First-principles data

Calculations on SrAlSiN3 (space group Cc) with an estimate of Ce³⁺'s light (r²SCAN+U ΔSCF and a learned potential's force constants, scaled to measurement) yield an estimated E_em (Ce³⁺, 5d→4f) of 2.33 eV. With an estimate of Ce³⁺'s light (r²SCAN+U ΔSCF and a learned potential's force constants, scaled to measurement), we obtain for BaGdO2F (space group Imma) an estimated E_em (Ce³⁺, 5d→4f) of 2.65 eV. Calculations on Sr2Sn(OH)8 (space group P21/c) with an estimate of Ce³⁺'s light (r²SCAN+U ΔSCF and a learned potential's force constants, scaled to measurement) yield an estimated E_em (Ce³⁺, 5d→4f) of 3.41 eV. Calculations on Ba2LuZrHO5 (space group Cm) with an estimate of Ce³⁺'s light (r²SCAN+U ΔSCF and a learned potential's force constants, scaled to measurement) yield an estimated E_em (Ce³⁺, 5d→4f) of 1.88 eV.